DFT results

| formula | space group | theory | result | observed |
|---|---|---|---|---|
| rhombohedral bismuth nickel manganese oxide | R3, no. 146 | r²SCAN+U | Curie temperature 149 K; mean field temperature 221 K; Curie Weiss temperature 204 K; magnon bandwidth 102 meV; spin wave stiffness 87 meV Å²; exchange stiffness 1.5 pJ/m | Bi2NiMnO6 (C2): Curie-Weiss temperature 140 K (roughly, from the magnetic susceptibility, on a polycrystal); Bi2NiMnO6 (double perovskite): Curie temperature 140 K (bulk, high-pressure phase) |
| trigonal Cr1 O6 Ta1 Y1 | P-31c, no. 163 | r²SCAN+U | Curie temperature 20 K; mean field temperature 26 K; Curie Weiss temperature 26 K; magnon bandwidth 9.1 meV; spin wave stiffness 31 meV Å²; exchange stiffness 0.23 pJ/m | - |
| tetragonal Cr1 N1 Pt1 V2 | P4/mmm, no. 123 | DFT-r2SCAN | Curie temperature 521 K; mean field temperature 789 K; Curie Weiss temperature -1050 K; magnon bandwidth 363 meV | - |
| LiAc2MoO6 | P21/c | r²SCAN+U | Curie temperature 9.3 K; mean field temperature 12 K; Curie Weiss temperature 12 K; magnon bandwidth 8.7 meV; spin wave stiffness 32 meV Å²; exchange stiffness 0.10 pJ/m | - |
| RbMgMnCl6 | C2 | r²SCAN+U+rVV10 | Curie temperature 3.2 K; mean field temperature 7.7 K; Curie Weiss temperature 7.7 K; magnon bandwidth 2.0 meV | - |
| Y12Co6In | Im-3 | DFT-r2SCAN | Curie temperature 235 K; mean field temperature 409 K; Curie Weiss temperature 409 K | - |
| monoclinic C1 Cl2 Eu2 N2 | C2/m, no. 12 | r²SCAN+U | Curie temperature 7.6 K; mean field temperature 10 K; Curie Weiss temperature 10 K; magnon bandwidth 1.2 meV; spin wave stiffness 2.3 meV Å²; exchange stiffness 0.09 pJ/m | - |
| rhombohedral Bi1 Ir1 Li2 O6 | R3, no. 146 | DFT-r2SCAN | Curie temperature 279 K; mean field temperature 349 K; Curie Weiss temperature 349 K; magnon bandwidth 117 meV; spin wave stiffness 431 meV Å²; exchange stiffness 3.2 pJ/m | - |
| Pd | Fm-3m | DFT-r2SCAN | Curie temperature 445 K; mean field temperature 522 K; Curie Weiss temperature 522 K; magnon bandwidth 883 meV | Curie-Weiss temperature -578 K (fitted above 1000 K) |
| tetragonal Ir3 Ni1 | I4/mmm, no. 139 | DFT-r2SCAN | Curie temperature 218 K; mean field temperature 251 K; Curie Weiss temperature 251 K; magnon bandwidth 153 meV | - |
| Y4CoCr3O12 | P-1 | r²SCAN+U | Curie temperature 165 K; mean field temperature 208 K; Curie Weiss temperature 22 K; magnon bandwidth 64 meV; spin wave stiffness 428 meV Å²; exchange stiffness 2.4 pJ/m | - |
| monoclinic Br6 Cd1 Cs1 Ru1 | C2, no. 5 | r²SCAN+rVV10 | Curie temperature 4.2 K; mean field temperature 9.9 K; Curie Weiss temperature 9.9 K; magnon bandwidth 9.8 meV | - |
| Sc5MgAl3 | P63/mcm | DFT-r2SCAN | Curie temperature 44 K; mean field temperature 67 K; Curie Weiss temperature 65 K; magnon bandwidth 231 meV | - |
| tetragonal Ag2 Ce1 Cs1 F8 | I422, no. 97 | DFT-r2SCAN | Curie temperature 16 K; mean field temperature 19 K; Curie Weiss temperature 19 K; magnon bandwidth 28 meV | - |
| triclinic Cl6 Cu1 Mn1 Na2 | P1, no. 1 | r²SCAN+U | Curie temperature 13 K; mean field temperature 31 K; Curie Weiss temperature -12 K; magnon bandwidth 16 meV; spin wave stiffness 11 meV Å²; exchange stiffness 0.07 pJ/m | - |
| tetragonal Mo2 O7 Y2 | I41/a, no. 88 | r²SCAN+U | Curie temperature 121 K; mean field temperature 184 K; Curie Weiss temperature 184 K; magnon bandwidth 68 meV; spin wave stiffness 104 meV Å²; exchange stiffness 1.2 pJ/m | Mo2 O7 Y2 (pyrochlore, Fd-3m): Curie-Weiss temperature -200 K (polycrystal, approximate, fit 300 to 1000 K, magnetic susceptibility) |
| monoclinic F6 Mo1 Na1 | C2/m, no. 12 | r²SCAN+U | Curie temperature 0.56 K; mean field temperature 0.73 K; Curie Weiss temperature 0.73 K; magnon bandwidth 0.66 meV; spin wave stiffness 1.9 meV Å²; exchange stiffness 0.01 pJ/m | - |
| Ba2MnRhO6 | Fm-3m | DFT-r2SCAN | Curie temperature 521 K; mean field temperature 603 K; Curie Weiss temperature 603 K; magnon bandwidth 86 meV | - |
| CrSnO4 | C2/m | r²SCAN+U | Curie temperature 89 K; mean field temperature 218 K; Curie Weiss temperature 218 K; magnon bandwidth 110 meV; spin wave stiffness 58 meV Å²; exchange stiffness 0.72 pJ/m | - |
| Cu2NiF8 | P21/c | r²SCAN+U | Curie temperature 5.6 K; mean field temperature 8.6 K; Curie Weiss temperature 8.6 K; magnon bandwidth 4.4 meV; spin wave stiffness 6.3 meV Å²; exchange stiffness 0.04 pJ/m | - |
| orthorhombic Ca1 Eu1 N4 Ti2 | Pmm2, no. 25 | r²SCAN+U | Curie temperature 24 K | - |
| orthorhombic Ni2 Rh1 S4 | Imma, no. 74 | DFT-r2SCAN | Curie temperature 79 K; mean field temperature 121 K; Curie Weiss temperature -124 K; magnon bandwidth 297 meV; spin wave stiffness 822 meV Å²; exchange stiffness 0.81 pJ/m | - |
| tetragonal In1 Ti1 Zn1 Zr1 | P4mm, no. 99 | DFT-r2SCAN | Curie temperature 162 K; mean field temperature 288 K; Curie Weiss temperature 288 K; magnon bandwidth 303 meV | - |
| CrRh5Zn2 | I4/mmm | DFT-r2SCAN | Curie temperature 398 K; mean field temperature 518 K; Curie Weiss temperature 518 K; magnon bandwidth 239 meV | - |
| orthorhombic Cr1 F11 Sn2 | Iba2, no. 45 | r²SCAN+U | Curie temperature 0.83 K; mean field temperature 1.2 K; Curie Weiss temperature 1.2 K; magnon bandwidth 0.45 meV; spin wave stiffness 0.93 meV Å²; exchange stiffness 0.01 pJ/m | - |
| trigonal Ge1 Ru1 V1 | P-3m1, no. 164 | DFT-r2SCAN | Curie temperature 613 K; mean field temperature 893 K; Curie Weiss temperature -511 K; magnon bandwidth 584 meV | - |